According to BEEF-vdW, orthorhombic LuGeNO$_2$ (space group Imma) has a computed minimum direct energy gap of 1.214 eV.
At the GW (G₀W₀@PBE) level, HgBe3S2Se2 (space group Pmm2) (-0.8% biaxial strain in the (001) plane) shows a computed minimum direct energy gap of 2.454 eV.
At the GW (G₀W₀@r²SCAN) level, rhombohedral CuRbF$_6$ (space group R-3) (using the RbAuF$_6$ cell parameters) shows a computed minimum direct energy gap of 4.349 eV.
At the HSE level, monoclinic TaGaSe$_4$ (space group P2/c) shows a computed minimum direct energy gap of 1.195 eV and a directionally averaged hole effective mass (harmonic mean) of 0.418 m0.
According to rVV10, trigonal ZrAs$_2$O$_6$F$_2$ (space group P-3m1) (at a pressure of 6 GPa) has a computed minimum direct energy gap of 3.240 eV.
At the HSE level, Ruddlesden-Popper ZrBa$_2$O$_4$ (space group I4/mmm) shows a computed minimum direct energy gap of 4.807 eV.
At the HISS level, orthorhombic AlIn$_4$PSb$_4$ (100) (space group Imm2) (slab thickness = 6.7 Å) shows a computed minimum direct energy gap of 1.141 eV.
At the B1WC level, orthorhombic In$_2$Sr$_2$Se$_5$ (space group Ima2) shows a computed minimum direct energy gap of 0.958 eV.
At the HSEsol level, CTe2 (space group Pbcn) (+0.8% biaxial strain in the (001) plane) shows a computed minimum direct energy gap of 1.617 eV and a directionally averaged hole effective mass (harmonic mean) of 0.492 m0.
According to B3LYP, monoclinic GaAl$_5$In$_2$Te$_4$S$_4$ (space group Cm) ((100) biaxial strain, ε = +3.6%) has a computed minimum direct energy gap of 1.316 eV.
At the SCAN+rVV10 level, Mg2ZnO3 (space group I4/mmm) (at 16 GPa) shows a computed minimum direct energy gap of 4.913 eV.
At the B1WC level, orthorhombic AlGa$_4$P$_4$Sb (space group Imm2) ((001) biaxial strain, ε = -3%) shows a computed minimum direct energy gap of 1.460 eV.
According to ωB97X, monoclinic C$_8$H$_{18}$N$_2$O$_4$ (space group C2/m) has a computed minimum direct energy gap of 12.08 eV.
At the CAM-B3LYP level, tetragonal InK$_2$Br$_4$Cl (space group I4mm) shows a computed minimum direct energy gap of 6.599 eV.
According to GGA-PBEsol, tetragonal PbO$_2$ (space group I4$_1$/amd) ((100) biaxial strain, ε = -1.5%) (remark: doubtful: the gap is so narrow that the bands may be crossed or inverted) has a computed minimum direct energy gap of 0.347 eV.
According to HSE, orthorhombic Zn$_3$Mg$_2$Se$_4$Te (space group Imm2) (at a pressure of 4 GPa) has a computed minimum direct energy gap of 2.557 eV.
According to r²SCAN, Cu2ZnSnSe2Te2 (space group C2) (+0.75% uniaxial strain along [001]) (remark: doubtful: the gap is so narrow that the bands may be crossed or inverted) has a computed minimum direct energy gap of 0.079 eV.
At the PBEsol+SOC level, FrCuS (space group Cmcm) shows a computed minimum direct energy gap of 1.441 eV.
According to HSE, orthorhombic ZrPbO$_3$ (space group Imma) has a computed minimum direct energy gap of 3.311 eV.
According to HSE, monoclinic NbBiO$_4$ (space group C2/c) ((010) biaxial strain, ε = +0.75%) has a computed minimum direct energy gap of 3.919 eV, a strain energy of 1.340 meV/atom and a mean in-plane normal stress in the tension-positive convention of 2.255 GPa. Experiment gives NbBiO4 (P-1) an optical gap of 3.36 eV (at an unstated temperature, by diffuse reflectance, on a polycrystal).
At the DFT-LDA level, monoclinic Cd$_3$PbS$_4$ (space group Pm) ((001) biaxial strain, ε = +0.75%) shows a computed minimum direct energy gap of 1.413 eV.
At the HSE level, monoclinic Al$_2$NaS$_3$I (space group Cm) shows a computed minimum direct energy gap of 3.471 eV.
At the CAM-B3LYP level, trigonal SnZr$_2$S$_6$ (space group P-3m1) ((0001) biaxial strain, ε = -1.2%) shows a computed minimum direct energy gap of 5.186 eV.
According to GW (G₀W₀@HSE06), tetragonal Al$_2$GaIn$_2$Sb$_5$ (space group I-4m2) has a computed minimum direct energy gap of 1.233 eV.
At the HSE level, Cs2NbOF5 (space group I4mm) shows a computed minimum direct energy gap of 6.388 eV.
At the SG4 level, SnHfO4 (space group Pmmm) (on the lattice of SnGeO4) shows a computed minimum direct energy gap of 3.244 eV.
According to DD-RSH-CAM, monoclinic ZrKAsO$_5$ (space group C2/c) has a computed minimum direct energy gap of 7.018 eV.
At the r²SCAN level, tetragonal ZnAl$_2$GeN$_4$ (space group I-4) shows a computed minimum direct energy gap of 3.225 eV.
At the vdW-DF level, rhombohedral Pb$_7$S$_3$Se$_3$Te (space group R3m) ((0001) biaxial strain, ε = +2%) shows a computed minimum direct energy gap of 0.614 eV.
At the HISS level, tetragonal SnGa$_6$ZnN$_8$ (space group P-42m) shows a computed minimum direct energy gap of 2.888 eV.
At the vdW-DF2 level, rhombohedral ordered Mg$_{0.8}$Zn$_{0.2}$S (space group R3m) shows a computed minimum direct energy gap of 2.489 eV.
According to HSE, tetragonal AuCs$_5$O$_2$Te (space group P4/mmm) has a computed minimum direct energy gap of 2.219 eV and a median optical transition energy of 6.963 eV.